Experiment gives HfO2 (P21/c) a volume of 11.53 Å³/atom (diffraction). Experiment gives HfO2 (monoclinic, P21/c) a formation enthalpy of -1144.7 kJ/mol (298 K). With the learned potential PET-MAD, at its own relaxed structure and not DFT's, we obtain for HfO<sub>2</sub> (hafnium oxide) (P-31m) an equilibrium volume predicted by a machine-learned interatomic potential of 12.31 Å^3/atom, a formation energy ΔE<sub>f</sub> with structures relaxed and evaluated by a machine-learned interatomic potential of -3.658 eV per atom and a ML-potential decomposition energy (negative if stable, all structures relaxed with the same potential) of 152 meV atom⁻¹.
Calculations on the copper oxide Cu<sub>8</sub>O<sub>5</sub> (Pmmm) with the learned potential PET-MAD, at its own relaxed structure and not DFT's yield an equilibrium volume predicted by a machine-learned interatomic potential of 10.86 Å^3/atom, a formation energy ΔE<sub>f</sub> with structures relaxed and evaluated by a machine-learned interatomic potential of -0.529 eV per atom and a ML-potential decomposition energy (negative if stable, all structures relaxed with the same potential) of 35 meV atom⁻¹.